a Pourbaix diagram (r²SCAN, with tabulated energies of ions and oxides) run on CF-type Al2CaO4, pH: 7 finished: aqueous decomposition free energy ΔG_pbx at 1.23 V and pH 7 = 0.21 eV/atom, atomic fraction lost to dissolution or gas evolution at pH 7 and 1.23 V (excluding O and H) = 33 %